First-principles data

Formula	Space group	System	lab value	Method	Remark	Result
La$_{2}$Hf$_{2}$O$_{7}$(110) with a BaF$_{2}$(110) overlayer	-	-	-	r²SCAN+rVV10	-	work of separation 0.651 J m-2; shortest film–substrate distance 2.23 angstrom; interface dipole -0.969 eV
CeMnAsO	P4/nmm	-	-	DFT-r2SCAN	-	∂E$_{g}$/∂p -43.8 meV/GPa; calculated slope of E$_{g}$ versus the natural logarithm of volume 2.84 eV; calculated V(∂E$_{g}$^dir/∂V) 4.08 eV; logarithmic volume derivative of the magnetic moment 0.45; bulk modulus (K) 64.9 GPa
Sr$_{2}$PdRhN$_{2}$ (strontium palladium rhodium nitride)	Pmmm	-	-	DFT-r2SCAN	-	spectral position of the reflectivity minimum 520 nm; minimum reflectance of the dip 26 %
Ti-V-Ir compound Ti$_{2}$VIr	P4$_{2}$/mmc	-	-	DFT-r2SCAN	-	N(E$_{F}$) with SOC 0.79 per eV per atom; atomization energy per atom with SOC 5.68 eV per atom
InGaS$_{2}$Se	Cmc2$_{1}$	2D sheet, 1 layer	-	DFT (LDA)	-	cleaving energy 0.2 J m-2
Sr3AlP3	Cmce	C on P's site, site 8f at 0 0.21 0.4	-	r²SCAN+rVV10 with HSE06 band edges	-	FWHM at 300 K of the luminescence from electron capture by a centre of charge 0 0.37 eV
Zr-Ni-Ru-Bi compound Zr$_{2}$NiRuBi$_{2}$	I$\bar{4}$2d	-	-	DFT-r2SCAN	-	n (E ⊥ c) 4.419; index of refraction for c-polarized light 4.445
Ho4RhCd	F-43m	-	-	DFT-r2SCAN	-	absorption cross section per unit volume of a small sphere in water from 400 to 700 nm 15 μm²/μm³; absorption cross section per unit volume of a small sphere in water from 700 to 1350 nm 5.8 μm²/μm³
WFe2Ni	P4/mmm	-	-	PET-OMat-S (machine-learned potential)	without LO-TO splitting	highest phonon wavenumber at q = 0 (without LO–TO splitting) 270 cm⁻¹
Y4Co2Zn3	P2/m	-	-	DFT-r2SCAN	-	logarithmic volume derivative of the magnetic moment 1.28; bulk modulus (K) 64.2 GPa
Pt-Cu-Sn compound Pt$_{8}$Cu$_{2}$Sn	C2/m	-	-	DFT-r2SCAN	-	unscreened intraband plasma energy 3.39 eV; lowest principal unscreened plasma frequency 3.23 eV; −ε′/ε″ (633 nm) 0.52; percentage of solar radiation absorbed by an opaque slab 32 %; VLT (10 nm film) 19 %; width of the photon-energy range with hyperbolic dispersion 0.00 eV
Ta$_{7}$Ru$_{6}$B$_{8}$ (tantalum ruthenium boride)	P6/m	-	-	DFT-r2SCAN	-	Re ε$_{r}$ at 633 nm wavelength 13; imaginary part of the dielectric function at 633 nm 30
RbKZn$_{2}$Sb$_{2}$ (rubidium potassium zinc antimonide)	P$\bar{3}$m1	-	-	r²SCAN+rVV10	-	Bader partial charge averaged over Rb sites 0.75 e; Bader partial charge averaged over K sites 0.77 e; Bader partial charge averaged over Zn sites 0.17 e; Bader partial charge averaged over Sb sites -0.93 e
BaLaCdNbO6	P1	-	-	DFT-r2SCAN	-	convex hull distance ΔE$_{hull}$ 32 meV atom⁻¹; energy of cohesion 5.98 eV per atom; volumetric mass density 6.65 g/cc
KLuW2O8	C2/c	-	-	PBE+U	-	E$_{f}$ -2.7 eV per atom
Mg$_{3}$CdTe$_{4}$ (magnesium cadmium telluride)	P$\bar{4}$m2	Te interstitial ($\mathrm{Te_{i}}$)	-	r²SCAN+rVV10 with HSE06 band edges	-	FWHM at 300 K of the luminescence from electron capture by a centre of charge +1 0.26 eV
Li8N2Se	I41md	electrons	-	r²SCAN + SOC	-	maximum PF/τ at 300 K 12 ×10¹⁰ W/(m K² s); maximum PF/τ at 600 K 26 ×10¹⁰ W/(m K² s); maximum PF/τ at 900 K 34 ×10¹⁰ W/(m K² s)
Ca-Ga compound Ca$_{5}$Ga	P4/mmm	(101) facet, 10.9 Å film	-	DFT-r2SCAN	-	density of electronic states g(E) within roughly 0.2 eV on either side of the Fermi level 0.988 states/eV per atom
CaAgAs	P-62m	-	-	DFT-r2SCAN	-	Ca c-axis RMS displacement at 298 K 0.094 angstrom; square root of the mean-square displacement (MSD) of Ca along an axis normal to c at 298 K 0.092 angstrom; Ag c-axis RMS displacement at 298 K 0.125 angstrom; square root of the mean-square displacement (MSD) of Ag along an axis normal to c at 298 K 0.111 angstrom; As c-axis RMS displacement at 298 K 0.086 angstrom; square root of the mean-square displacement (MSD) of As along an axis normal to c at 298 K 0.086 angstrom
magnesium tin nitride	I$\bar{4}$2d	-	-	DFT-r2SCAN	-	convex hull distance ΔE$_{hull}$ 21 meV atom⁻¹; energy of cohesion 4.12 eV per atom; volumetric mass density 5.09 g/cc; formation energy with SOC -0.476 eV per atom
In$_{x}$Al$_{1-x}$P (x = 0.0625)/Al$_{x}$Ga$_{1-x}$P (x = 0.8125) heterostructure, strained to GaP (001)	-	-	-	HSE06 + SOC	-	conduction band offset E$_{c}$(Al$_{0.8125}$Ga$_{0.1875}$P) − E$_{c}$(In$_{0.0625}$Al$_{0.9375}$P) 0.089 eV; valence band offset E$_{v}$(In$_{0.0625}$Al$_{0.9375}$P) − E$_{v}$(Al$_{0.8125}$Ga$_{0.1875}$P) -0.030 eV; calculated E$_{g}$(In$_{0.0625}$Al$_{0.9375}$P) 2.150 eV; calculated E$_{g}$(Al$_{0.8125}$Ga$_{0.1875}$P) 2.208 eV
bismuthyl nitrate	Aem2	holes in the valence band	-	r²SCAN + SOC	The holes are so heavy that they may hop rather than move in bands, which the calculation assumes	maximum PF/τ at 300 K 21 ×10¹⁰ W/(m K² s); maximum PF/τ at 600 K 25 ×10¹⁰ W/(m K² s); maximum PF/τ at 900 K 25 ×10¹⁰ W/(m K² s)
BiSb3Te6	Cm	-	BiSb3Te6 (alloy, R-3m): band gap 0.17 eV (FTIR absorption edge)	GW (G₀W₀@r²SCAN)	-	calculated lowest direct bandgap 0.54 eV; VBM quasiparticle weight Z 0.75; quasiparticle weight at the conduction band minimum 0.76
orthorhombic CsMnO4	Pnma	(001) surface, 11.9 Å film	-	HISS+SOC	-	calculated band gap 4.2 eV